| Formula | Space group | Case | Theory | V/N [Å^3/atom] | expt. |
|---|---|---|---|---|---|
| NiAs-type SnCu | - | -2% uniaxial strain along [0001] | GGA-PBEsol | 18.1 | unstrained SnCu (P63/mmc): volume = 19.33 Å³/atom (diffraction) |
| SrPd₂P₂ | #139 | - | r²SCAN | 17.8 | volume = 17.48 Å³/atom (diffraction) |